First-principles data

Calculations on the (001) surface of Co3Pt5 (P4/mmm) (ending in Pt over Co, Pt and Pt) with r2SCAN yield a work function of 5.21 eV.
Calculations on HfSeTe (P3m1, no. 156) with LDA yield a density of states within about 0.2 eV of the Fermi energy of 0.198 states/eV per atom and an average band velocity magnitude at EF of 3.479 10⁵ m/s.
With r2SCAN, we obtain for the (011) facet of Cr2Na2O7 (P-1, no. 2) (terminated by half a layer of O, with O, Cr, half a layer of O and Na2CrO3 beneath) a specific surface energy of 0.27 J/m².
Calculations on TlLi2KF6 (R3, no. 146) with HSE06 yield a calculated smallest valence-to-conduction band separation at the same k-point of 4.95 eV, a calculated fundamental gap including spin–orbit effects of 4.91 eV and a calculated Eg^dir (with SOC) of 4.94 eV.
Calculations on the In0.375Ga0.625As0.9375Sb0.0625/Al0.5Ga0.5As heterojunction, pseudomorphic on GaAs(001) with HSE06+SOC yield a conduction band offset ΔEc (positive if lower in In0.375Ga0.625As0.9375Sb0.0625) of 0.710 eV, a valence band offset ΔEv (positive if lower in Al0.5Ga0.5As) of 0.546 eV, a calculated Eg(In0.375Ga0.625As0.9375Sb0.0625) of 0.699 eV and a calculated Eg(Al0.5Ga0.5As) of 1.96 eV.
Calculations on V3O5 (P2/c, no. 13) with HSE06 yield a max abs(m) in V atomic spheres of 1.53 μ_B. Experimentally, it has an ordered moment of 0.67 μB (for V, 1.5 K, neutron powder diffraction).
Calculations on a H interstitial defect (H_i) in InSbO4 (P2_1/c, no. 14) with HSE06 yield a (+/0) defect level above the top of the valence band of 2.71 eV and a (+/0) defect level below the bottom of the conduction band of 0.02 eV.
Calculations on Cu2GeO3 (Cc, no. 9) with r2SCAN yield a clamped-ion dielectric permittivity ε(∞) of 5.85, an ionic contribution to the dielectric constant of 4.71, an optical refractive index of 2.42, a Δn of 0.189, a R (below Eg) of 0.172 and an electronic part of the polarisability (αel) of 11.0 Å³ per formula unit.